Computed values

compound & space group & case & experiment & theory & remark & V/N [Å³ per atom] \\
\hline
InRuZr$_2$ & P4/mmm, tetragonal & at 8 GPa & - & PET-OMAD-S (machine-learned potential) & - & 18.2 \\
AgAl$_4$Au$_3$ & I4mm, tetragonal & - & - & PET-OMAD-S (machine-learned potential) & - & 16.3 \\
Pt2Ni3Al5 & P2/m & +2.4% uniaxial strain along [001] & - & PBEsol & - & 12.8 \\
MgPd$_2$Si & Cmcm, orthorhombic & - & - & r2SCAN & - & 15.3 \\
Mo$_5$NbW$_2$ & I4/mmm, tetragonal & - & - & r2SCAN & - & 16.0 \\
C$_{13}$H$_{10}$I$_2$N$_2$O & C2/c, monoclinic & - & - & r²SCAN+rVV10 & - & 11.5 \\
Li3Cd2IrO6 & C2/m & - & - & r2SCAN & - & 11.0 \\
Ag$_8$Ca$_3$Zn & R3m, rhombohedral & - & - & r2SCAN & - & 21.0 \\
AlAuTi$_2$ & I4/mmm, tetragonal & - & - & r2SCAN & - & 16.3 \\
GeSnTaZr & P3m1, trigonal & - & - & OFR2 & - & 20.8 \\
Ba$_2$H$_6$Ru & Fm-3m, cubic & - & - & r2SCAN & - & 14.4 \\
Ir$_3$Mg$_2$Zn$_6$ & C2/m, monoclinic & - & - & r2SCAN & - & 14.2 \\
H$_5$InMg & Immm, orthorhombic & - & - & PBEsol & - & 12.0 \\
Br$_4$PbTl$_2$ & C2/m, monoclinic & uniaxially strained by -1.2% along [100] & - & mBEEF & - & 38.2 \\
BaS$_4$SrZr & I4mm, tetragonal & - & - & r²SCAN+rVV10 & - & 26.9 \\
Ba2MgH6 & P-3m1 & - & - & r²SCAN+rVV10 & - & 13.9 \\
La3FeO6 & Cmc21 & - & - & r²SCANh & - & 15.8 \\
Au$_3$SbSr$_4$ & I4/mmm, tetragonal & biaxially strained by -1% in the (001) plane & - & PBEsol & - & 27.6 \\
AgAu$_3$In$_3$Ni$_3$ & P3m1, trigonal & - & - & r2SCAN & - & 17.6 \\
Cu2ZnGeTe4 & I-4 & - & - & PBEsol+U & - & 26.5 \\
Cu$_2$GeHgSe$_3$Te & Cm, monoclinic & - & - & LDA & - & 24.1 \\
ordered ZnAs$_{0.75}$P$_{1.25}$ & P1, triclinic & - & - & r2SCAN & - & 21.0 \\
Hg$_{0.633}$Pd$_{0.367}$Se & F-43m, cubic & random alloy & - & r²SCAN+rVV10 & The cell didn't keep the structure that is given, since its atoms moved up to 1.7 Å from their sites and it was strained by 10%, so its values are those of a distorted form & 24.5 \\
NbSe & P4/nmm & - & - & r²SCAN+rVV10 & - & 19.2 \\
RuAsP & Pmn21 & - & - & PBEsol & - & 15.4 \\
MoRh2Ir & Ama2 & - & - & r2SCAN & - & 14.1 \\
Pd$_3$RhSb$_2$ & C2/m, monoclinic & - & - & r2SCAN & - & 17.4 \\
O$_5$S$_2$Sn$_2$Y$_2$ & I4/mmm, tetragonal & - & - & r²SCAN+rVV10 & - & 16.1 \\
Mg2ZnGe2O7 & P-421m & - & - & r2SCAN & - & 12.5 \\
Bi$_8$Te$_3$ & R-3m, rhombohedral & biaxially strained by -1% in the (0001) plane & - & mBEEF & - & 34.2 \\
orthorhombic tridymite (silica) & C222$_1$, orthorhombic & uniaxially strained by -0.8% along [100] & unstrained SiO2 (C2221): volume = 15.08 Å³/atom (diffraction) & non-SCC DFTB (tight binding) & - & 13.8 \\
O$_3$SSr$_4$ & P-43m, cubic & - & - & MACE-MPA-0 (machine-learned potential) & - & 25.4 \\